- ThNi5 (P6/mmm, Z = 1, diffraction): cell volume V (experimental) 84 Å³
- Cs2SnCu3F12 (rhombohedral kagome, R-3m, hexagonal axes, Z = 3, 300 K, hexagonal setting, synchrotron X-ray powder diffraction): cell volume V (experimental) 897 Å³
- TeH2NF5 (P21, 18 atoms per cell, 160 K, diffraction): cell volume V (experimental) 228 Å³
- Rb2NaAlF6 (Fm-3m, Z = 4, single crystal, 293 K, single-crystal X-ray diffraction): cell volume V (experimental) 570 Å³